Crystal; Space group; Case; Method; Remark; Result; observed
lithium chromium vanadium oxide LiCrVO₄; Imma; -; HSE06; -; heat of formation -2.5 eV atom⁻¹; -
CrAg₃O₄Cl; P4/nmm; p-type carriers; r2SCAN + spin-orbit coupling; The undoped crystal's own electrons and holes change the coefficient by 10 μV/K or more up to 10¹⁸ per cm³ at 900 K, and the second set's often at heavier doping and lower temperature too. Those values hang on the gap, and on giving electrons and holes the same relaxation time. r2SCAN usually makes a gap too narrow. HSE06 gives these bands a gap of 2.25 eV; "Seebeck coefficient at 900 K and a carrier concentration of 1e+18 cm⁻³ 739 uV/K; Seebeck coefficient at 900 K and a carrier concentration of 1e+19 cm⁻³ 576 uV/K; Seebeck coefficient at 900 K and a carrier concentration of 1e+20 cm⁻³ 378 uV/K; Seebeck coefficient at 900 K and a carrier concentration of 1e+21 cm⁻³ 180 uV/K"; -
Ga₂InRhSc₃Ge₂; Amm2; -; r2SCAN; -; "magnitude of the Ge quadrupole coupling constant 38.4 MHz; highest zero-field quadrupole resonance frequency of the Ge nuclei 6.39 MHz"; -
manganese gallium germanide MnGaGe; Fmmm; -; PBEsol; -; magnetic moment 0.5 Bohr magnetons per atom; MnGaGe (P4/nmm): saturation moment per atom 0.5533 μB (4.2 K, saturation magnetization)
CrV2Te4; C2/m; -; PBEsol; -; "length of lattice vector a 13.82 Å; cell parameter along the b axis 3.622 Å; lattice parameter c 6.585 Å; mass density 7.479 g/cm3; mean nearest-neighbor separation 2.641 Å; lattice angle β of the conventional cell 116.5 °"; -
CmSi3N5; P212121; -; HSE06; -; "theoretical minimum vertical gap between the valence and conduction bands 4.85 eV; theoretical band gap in the presence of spin-orbit coupling 4.73 eV"; -
Ho₂O₂S; P-3m1; mobile electrons; HSE06; -; largest ratio of power factor to scattering time at 300 K with a thermopower of at least 100 μV/K in magnitude 7.1 ×10¹⁰ W/(m K² s); -
Ge (111) with a Re overlayer; -; -; r2SCAN; -; interface energy 1.30 J/m²; -
yttrium ruthenium antimonide Y₆RuSb₂; P-62m; 99Ru Mössbauer effect; r2SCAN+rVV10; -; "signed quadrupole coupling constant (QCC) of Ru 0.55 mm/s; electric field gradient V_zz at Ru 7.04 ×10²¹ V/m²"; -
zinc beryllium selenide ZnBeSe₂; I-42d; Se_{Zn}, at the defect's most favorable μ limit; r2SCAN with HSE06 band edges; -; defect formation energy at mid-gap 1.93 eV; -
NpNa₂GeO₆; P4₂/m; -; r2SCAN+U; -; theoretical bandgap 2.6 eV; -
Ta₆CN₅; P-6m2; -; optB88-vdW; -; mean density of states in a window of roughly ±0.4 eV centred on E_F 0.284 states/eV per atom; -
tetragonal Cu₂S (101)/cubic BaSnO₃ (110) interface; -; -; r2SCAN+rVV10; -; "work of separation W_sep 1.03 J/m²; minimum atom–atom distance between film and substrate 1.86 Å; interface dipole potential step ΔV 0.110 eV"; -
barium zinc niobium oxide Ba₃ZnNb₂O₉; P-3m1; (01-12) surface plane, top layer half a plane of O, then BaNbO; r2SCAN; -; change in distance of the outermost O atoms from the slab midplane on relaxation 0.40 Å; -
gadolinium osmium boride GdOsB₂; Pnma; -; r2SCAN; -; bulk modulus B 210 GPa; -
strontium silver zirconium sulfide Sr₂Ag₂ZrS₅; C2/m; (010) surface plane, thickness t = 3.9 Å; optB88-vdW; -; theoretical bandgap 2.6 eV; -
Co₂ClF₃; C2/m; -; r2SCAN+U+rVV10 shifted to the HSE06 gap; -; "refractive index at 589 nm normal to the bc plane 1.59; refractive index n_c at 589 nm 1.64; RI at 589 nm (along b) 1.65"; -
copper zinc gallium selenide CuZnGaSe₃; Cm; (010) surface plane, thickness t = 5.9 Å; HSE06; -; valence band maximum below the vacuum level 5.8 eV; -
monoclinic FeAsO₄; -; calculated at 300 K; r2SCAN+U; -; "median mean free path of heat-carrying phonons 29 nm; median phonon group velocity (heat-carrying modes) 2.8 km s⁻¹; thermal-conductivity-weighted median phonon lifetime 9.3 ps"; -
copper bromide Cu₂Br₁₃; P-1; -; r2SCAN+rVV10; -; "magnetic transition temperature from mean-field theory (MFT) 132 K; paramagnetic Curie–Weiss temperature 126 K; spin wave (SW) bandwidth W_SW 269 meV; highest magnon speed 3.4 km s⁻¹"; -
lead selenide PbSe₂; I4/mcm; p-type carriers; HSE06 + spin-orbit coupling; -; "largest ratio of power factor to scattering time at 300 K 8.5 ×10¹⁰ W/(m K² s); largest ratio of power factor to scattering time at 600 K 25 ×10¹⁰ W/(m K² s); largest ratio of power factor to scattering time at 900 K 42 ×10¹⁰ W/(m K² s)"; -
ScZr4S8; R-3m; -; r2SCAN; -; "Sc-3d N(E_F) per eV per Sc atom 0.50; Zr-4d N(E_F) per eV per Zr atom 0.73; S-3p N(E_F) per eV per S atom 0.092"; -
magnesium cadmium zinc oxide Mg₂Cd₃ZnO₆; C2; -; PBEsol; -; "S-wave velocity of the polycrystalline material 2.188 km s⁻¹; θ_D^el 287.0 K"; -
PdNi2Al; P4/mmm; -; BLYP; -; theoretical bandgap 0.0 eV; -
HgCuAgGeTe₄; I-4; (101) surface plane; r2SCAN; -; surface energy γ 0.3 J/m²; -
copper titanium niobium oxide Cu₃Ti₂Nb₂O₁₂; C2/m; -; r2SCAN+U; -; volume per atom 11 A^3/atom; -
Y₂TeSeS; C2/m; -; r2SCAN+rVV10; -; "E_above_hull 108 meV/atom; cohesive energy (E_coh) 5.39 eV atom⁻¹; mass density 4.80 g/cm3; SOC-corrected formation energy -1.993 eV atom⁻¹"; -
monoclinic CuF₂; -; -; r2SCAN; -; "E_above_hull 0.0 meV/atom; cohesive energy (E_coh) 3.72 eV atom⁻¹; mass density 4.90 g/cm3"; cohesive energy 3.55 eV per atom (heats of formation), density 4.85 g/cm³
LaAsO₃; P2₁/c; calculated at 600 K; r2SCAN; -; "lattice contribution to the thermal conductivity 2.0 W/(m·K); lattice thermal conductivity κ_l in the absence of isotopic disorder 2.0 W/(m·K); phonon thermal conductivity κ_ph in grains of size 100 nm 1.7 W/(m·K); thermal diffusivity of the lattice 0.77 mm²/s; C_V 2.56 MJ/(m³ K); heat-capacity-weighted anharmonic phonon linewidth as a percentage of frequency 4.5"; -
ZrPd₆Cu intermetallic; P4/mmm; -; r2SCAN; -; "Zr-4d N(E_F) per eV per Zr atom 0.32; Pd-4d N(E_F) per eV per Pd atom 0.65; Cu-3d N(E_F) per eV per Cu atom 0.24"; -
dolomite-type SrMgC₂O₆; -; -; HSE06; -; theoretical minimum vertical gap between the valence and conduction bands 7.27 eV; -
barium nickel silicide BaNi₂Si₂; I4/mmm; -; r2SCAN; -; "Ba-5d N(E_F) per eV per Ba atom 0.31; Ni-3d N(E_F) per eV per Ni atom 0.46; Si-3p N(E_F) per eV per Si atom 0.42"; -